DFT results

crystal; space group; system; method; result; measured
CaF2-type NiSi2; -; 5 GPa; r2SCAN meta-GGA; phonon-limited resistivity at 300 K 11.2 μΩ cm; NiSi2 (Fm-3m) at ambient pressure: resistivity 50 μΩ cm (approximate)
orthorhombic BaCdO2; Cmc21; -; r2SCAN meta-GGA; volume 17.6 Å³/atom; BaCdO2 (Pnma): volume 16.86 Å³/atom (diffraction)
ScFeH7; R3m; -; r2SCAN meta-GGA; volume 7.0 Å³/atom; -
B2 MgLa; Pm-3m; -; GGA-PBEsol; "density of states within about 0.2 eV of the Fermi level 1.006 states/eV per atom; mean Fermi velocity 3.628 10⁵ m/s; Drude plasma energy (mean over directions) 3.829 eV; resistivity times mean free path, ρλ (mean over directions) 14.26 10⁻¹⁶ Ω m²"; -
cubic Na; Im-3m; -; GGA-PBE; "density of states within about 0.2 eV of the Fermi level 0.457 states/eV per atom; mean Fermi velocity 10.74 10⁵ m/s; Drude plasma energy (mean over directions) 6.051 eV; resistivity times mean free path, ρλ (mean over directions) 13.92 10⁻¹⁶ Ω m²"; plasma energy 5.7 eV (Drude fit to optical data)
trigonal SeTeZr; P-3m1; -; r2SCAN+rVV10; volume 28.1 Å³/atom; -
Hg impurity in 400-nm-thick Ga16In20N36 with a doping concentration of 4 × 10¹⁷ cm⁻³; -; -; VASP (PBE+U); log10 of the SRH lifetime -9.16 s; -
rock-salt MgSe; -; -; GGA-PBE; bulk modulus 61 GPa; bulk modulus 62.8 GPa (powder, energy-dispersive X-ray diffraction under pressure)
hexagonal RhTeY; P63mc; -; optB86b-vdW; net magnetic moment 0.00 μB/atom; -
cubic Os3RuSi4; Im-3m; -; PET-OMAD-S (machine-learned potential); "shear modulus (Hill average) 128.5 GPa; Young's modulus (Hill average) 333.6 GPa; highest zone-centre vibration of the computed cell 321.7 cm⁻¹; energy of mixing from OsSi and RuSi in the Pm-3m structure 1.335 meV/atom; Poisson's ratio (Hill average) 0.298; longitudinal speed of sound in a polycrystal 5.875 km/s"; -
ScInN2; R3m; at 10 GPa; GGA-PBEsol; hole mass (harmonic mean over directions) 0.980 m_e; -
hexagonal Ga4Mo3O16Zn4; P63mc; -; r2SCAN meta-GGA; volume 10.7 Å³/atom; -
MnSiB; Cmcm; -; r2SCAN meta-GGA; "largest atomic moment 2.00 μB; magnetisation 0.00 T; size of the spin polarisation at Fermi level 0.0 %; lead of parallel spins over the best other order -20 meV per magnetic atom"; -
orthorhombic F2O3Th2; Cmmm; -; r2SCAN meta-GGA; "density 8.49 g/cm³; cohesive energy 7.32 eV/atom"; -
FLi; -; 12 GPa; DFT-LDA; mean electron effective mass 1.02 m_e; -
CdMnI4; I-4; -; r2SCAN+rVV10; net magnetic moment 0.00 μB/atom; -
cubic AgAlF6Tl2; Fm-3m; -; HSE06 hybrid DFT; net magnetic moment 0.00 μB/atom; -
w-BN; -; -; PET-OMat-S (machine-learned potential); volume 6.0 Å³/atom; BN (F-43m): volume 5.91 Å³/atom (diffraction)
orthorhombic ordered Ta1.5Nb0.5O5; Amm2; neutral vacant O site (site 5 of 6), 28-atom cell, μi = μi(pure element); GGA-PBEsol; formation energy 6.01 eV; -
tetragonal BeCdP4Si2; I-4; neutral vacant Cd site, supercell of 32 atoms; WC; computed gap between filled and empty levels 0.000 eV; -
tetragonal AlNbRu2; P4/mmm; -; GGA-PBEsol; bulk modulus 241 GPa; -
hexagonal N4Ta2TiW; P-6m2; -; r2SCAN meta-GGA; "density 13.00 g/cm³; cohesive energy 7.12 eV/atom; states at Fermi level 0.16 per eV per atom"; -
cubic MgPd2Sn; Fm-3m; pH: 7; a Pourbaix diagram (r2SCAN, with tabulated energies of ions and oxides); "driving force to decompose in water at pH 7 and 1.23 V 2.81 eV per atom; share of its atoms other than O and H that dissolve or leave as gas at pH 7 and 1.23 V 25 %; volume of the solids with oxygen that it turns into at pH 7 and 1.23 V, over its own 1.3"; -
rhombohedral B2H8KNa; R-3m; -; the Bethe-Salpeter equation (on r2SCAN's bands); "binding energy of the lowest singlet exciton by the Bethe-Salpeter equation 1.496 eV; height of the first bright exciton above the lowest singlet 425 meV; total oscillator strength of the first bright exciton 21.60 per nm³; best-polarised oscillator strength of the first bright exciton 32.4 per nm³"; -